r2SCAN+rVV10 and r2SCAN predicts that PtS<sub>2</sub> in R-3m, no. 166 has a Frohlich coupling strength for holes of 0.112, a binding energy of the hole polaron of 4.5 meV, a m* (hole polaron) of 1.1 mₑ and an averaged LO-phonon energy E<sub>LO</sub> of 40 meV.
r2SCAN gives the (311) surface plane of CaY<sub>2</sub>O<sub>4</sub> in Fd-3m, no. 227 (top layer half a layer of Y, then 3 O) a surface relaxation Δz of the outer Y atoms (relative to the slab center, outward positive) of -0.05 Å.
r2SCAN predicts that TiNb<sub>5</sub>Sb<sub>2</sub> in P-4m2, no. 115 has a volume per atom of 18.3 A^3/atom.
r2SCAN and r2SCAN+rVV10 predicts that TeSe<sub>5</sub> in C2, no. 5 (remark: signs depend on the cell's orientation) has a 22 component of the linear electro-optic tensor r of -15.8 pm/V, a 61 component of the linear electro-optic tensor r of 9.40 pm/V, a 12 component of the linear electro-optic tensor r of 8.56 pm/V, a 63 component of the linear electro-optic tensor r of 2.04 pm/V, a 32 component of the linear electro-optic tensor r of -1.17 pm/V and a 43 component of the linear electro-optic tensor r of -1.05 pm/V.
r2SCAN+U gives MgV<sub>2</sub>O<sub>2</sub>F<sub>6</sub> in P1, no. 1 an electron effective mass along the a axis of 0.72 mₑ and an electron effective mass at 3° from the b axis of 5.0 mₑ.
r2SCAN+rVV10 predicts that Ga<sub>3</sub>HfCl<sub>7</sub> in Cm, no. 8 has a per-atom electron population of the occupied Ga(4s) states of 1.9, an occupied Ga 4s band centre relative to the VBM of -2.74 eV, a per-atom electron population of the occupied Ga(4p) states of 0.9, a per-atom electron population of the occupied Hf(5d) states of 2.4, a per-atom electron population of the occupied Cl(3p) states of 5.4 and an occupied Cl 3p band centre relative to the VBM of -2.84 eV.
r2SCAN predicts that 10H-SiC in P3m1, no. 156 has a static dielectric constant of 9.9. Experimentally, SiC (3C and 6H) has a static permittivity of 9.7.
r2SCAN+rVV10 shifted to the HSE06 gap predicts that C<sub>8</sub>H<sub>24</sub>Br<sub>2</sub>N<sub>4</sub> in P2<sub>1</sub>/c, no. 14 has a refractive index at 589 nm for light polarized at 10° to a of 1.65, a refractive index at 589 nm nearly normal to the ab plane of 1.66 and a refractive index along the b axis at 589 nm of 1.66.
r2SCAN predicts that Fe6Mg2SnPb3 in Imm2 (at 9 GPa) has a volume per atom of 17.5 A^3/atom.
LDA gives CsNa<sub>2</sub>Bi in Pmmn, no. 59 an isotropic shear modulus μ (Hill approximation) of 6.88 GPa, a VRH Young's modulus of 17.54 GPa and a ν (Hill average) of 0.274.
rev-vdW-DF2 predicts that WCl<sub>3</sub>Br in C2/m, no. 12 (remark: doubtful: the gap is so narrow that the bands may be crossed or inverted) has a calculated E<sub>g</sub>^dir of 0.254 eV.
r2SCAN+D3(BJ) gives a 2D sheet of Li<sub>2</sub>HfCl<sub>6</sub> in R-3, no. 148 (2-layer) an energy of cleavage of 0.20 J/m2.
r2SCAN predicts that In<sub>5</sub>Bi in R32, no. 155 has a per-atom electron population of the occupied In(5s) states of 1.4, a barycentre of the filled part of the In 5s band referenced to the Fermi energy of -4.48 eV, a per-atom electron population of the occupied In(5p) states of 1.6, a barycentre of the filled part of the In 5p band referenced to the Fermi energy of -3.60 eV, a per-atom electron population of the occupied Bi(6s) states of 1.8 and a barycentre of the filled part of the Bi 6s band referenced to the Fermi energy of -10.62 eV.
HSE06 predicts that KAgCl3 in R-3c (-0.8% biaxial strain in the (0001) plane) (remark: doubtful: the run may have ended in a false, metastable or unconverged electronic or spin state) has a DOS within ~0.2 eV of E<sub>F</sub> of 0.220 states/eV per atom.
r2SCAN predicts that rocksalt CdO has an average Bader volume of Cd of 13.9 Å³ and an average Bader volume of O of 12.2 Å³.
r2SCAN gives Na<sub>3</sub>In(PO<sub>4</sub>)<sub>2</sub> in C2/m, no. 12 an elastic stiffness constant C<sub>11</sub> of 163 GPa, an elastic stiffness constant C<sub>12</sub> of 37.1 GPa, an elastic stiffness constant C<sub>13</sub> of 46.6 GPa, an elastic stiffness constant C<sub>22</sub> of 180 GPa, an elastic stiffness constant C<sub>23</sub> of 45.9 GPa and an elastic stiffness constant C<sub>33</sub> of 136 GPa.
r2SCAN predicts that Mg<sub>15</sub>Te<sub>4</sub>Se<sub>11</sub> in P-3m1, no. 164 (elements: metals) (remark: another defect is cheaper) has a lowest E<sub>f</sub> (antisite pair) of 6.85 eV.
r2SCAN predicts that Ca5Rh2 in C2/c has an electronic DOS at the Fermi energy of 0.49 per eV per atom.
HSE06 + SOC predicts that free holes in AgZnF<sub>3</sub> in R-3c, no. 167 (remark: The holes are so heavy that they may hop rather than move in bands, which the calculation assumes) has a thermopower S with 1e+18 carriers/cm³ at 300 K of 891 μV/K, a thermopower S with 1e+19 carriers/cm³ at 300 K of 692 μV/K, a thermopower S with 1e+20 carriers/cm³ at 300 K of 494 μV/K and a thermopower S with 1e+21 carriers/cm³ at 300 K of 295 μV/K.
r2SCAN gives BaTi2P2O in P4/mmm an elastic stiffness constant C<sub>11</sub> of 177 GPa, an elastic stiffness constant C<sub>12</sub> of 109 GPa, an elastic stiffness constant C<sub>13</sub> of 39.5 GPa, an elastic stiffness constant C<sub>33</sub> of 96.4 GPa, an elastic stiffness constant C<sub>44</sub> of 30.4 GPa and an elastic stiffness constant C<sub>66</sub> of 83.1 GPa.
r2SCAN shifted to the HSE06 gap predicts that K2Cu2TeO6 in C2/m has a threshold energy for direct absorption of 1 per micrometer of 3.91 eV, a calculated optical absorption onset relative to E<sub>g</sub> of 0.04 eV, a threshold energy for direct absorption of 10 per micrometer of 3.92 eV, a direct-transition absorption coefficient α(589 nm) of 0.00 per μm and an ideal PCE at 0.5 μm absorber thickness (direct transitions only) of 0.1 %.
r2SCAN+rVV10 gives RbInS<sub>2</sub> in C2/c, no. 15 a volume per atom of 29.4 A^3/atom. Measurements on it find a volume of 29.33 Å³/atom (diffraction).
r2SCAN predicts that Ba<sub>2</sub>LaBiO<sub>6</sub> in C2/m, no. 12 has an energy above the convex hull of 0.0 meV atom⁻¹, a cohesive energy (E<sub>coh</sub>) of 5.33 eV/atom, a calculated density of 7.00 g/cc and a SOC-corrected formation energy of -2.553 eV/atom.
r2SCAN gives HfRuAl<sub>3</sub> in Pm-3m, no. 221 a rigidity modulus of 73.8 GPa, a Young's modulus (Y) of 190 GPa, a Poisson's coefficient ν of 0.29, a calculated density of 7.45 g/cc, an incompressibility K of 151 GPa and a universal anisotropy of 0.64.
r2SCAN gives ZrNbC2 in R-3m a calculated density of 7.16 g/cc, a decomposition energy (negative if stable) of -4 meV atom⁻¹, a cohesive energy (E<sub>coh</sub>) of 7.68 eV/atom and a N(E<sub>F</sub>) of 0.31 per eV per atom.
r2SCAN + SOC gives n-type carriers in NaPb<sub>2</sub>IO<sub>6</sub> in P2<sub>1</sub>/c, no. 14 a thermopower S with 1e+18 carriers/cm³ at 300 K of -509 μV/K, a thermopower S with 1e+19 carriers/cm³ at 300 K of -314 μV/K, a thermopower S with 1e+20 carriers/cm³ at 300 K of -140 μV/K and a thermopower S with 1e+21 carriers/cm³ at 300 K of -62 μV/K.
r2SCAN gives Tm<sub>2</sub>NiSn<sub>6</sub> in Cmmm, no. 65 a Tm 5d contribution to N(E<sub>F</sub>) in states per eV per Tm atom of 0.44, a Ni 3d contribution to N(E<sub>F</sub>) in states per eV per Ni atom of 0.24, a Sn 5s contribution to N(E<sub>F</sub>) in states per eV per Sn atom of 0.033 and a Sn 5p contribution to N(E<sub>F</sub>) in states per eV per Sn atom of 0.23.
r2SCAN predicts that Cu<sub>4</sub>SnS<sub>4</sub> in P2<sub>1</sub>/c, no. 14 has a volume per atom of 18.6 A^3/atom. Measurements on Cu4SnS4 (P21/c) find a volume of 18.66 Å³/atom (170 K, diffraction).
PBEsol gives Hf<sub>2</sub>NbSb in P4/mmm, no. 123 (remark: without LO-TO splitting) a highest phonon wavenumber at q = 0 (without LO–TO splitting) of 204 cm-1.
HSE06 + SOC gives electrons in Cs2Ni3Se4 in Fmmm a thermopower S with 1e+18 carriers/cm³ at 300 K of -608 μV/K, a thermopower S with 1e+19 carriers/cm³ at 300 K of -411 μV/K, a thermopower S with 1e+20 carriers/cm³ at 300 K of -231 μV/K and a thermopower S with 1e+21 carriers/cm³ at 300 K of -90 μV/K.
r2SCAN predicts that a-W<sub>4</sub>Ni<sub>3</sub>BP<sub>2</sub> (remark: a learned potential made the glass) has a harmonic specific heat at 100 K of 0.132 J/g·K, a harmonic specific heat at 150 K of 0.174 J/g·K, a harmonic specific heat at 200 K of 0.198 J/g·K, a harmonic specific heat at 250 K of 0.214 J/g·K, a harmonic specific heat at 300 K of 0.224 J/g·K and a harmonic specific heat at 400 K of 0.235 J/g·K.
r2SCAN predicts that La<sub>15</sub>Mg<sub>4</sub>Al in P4/mmm, no. 123 has an Im ε<sub>inter</sub> at ħω = 0.5 eV of 105, an Im ε<sub>inter</sub> at ħω = 0.75 eV of 74, an Im ε<sub>inter</sub> at ħω = 1 eV of 54, an Im ε<sub>inter</sub> at ħω = 1.25 eV of 40, an Im ε<sub>inter</sub> at ħω = 1.5 eV of 34 and an Im ε<sub>inter</sub> at ħω = 2 eV of 24.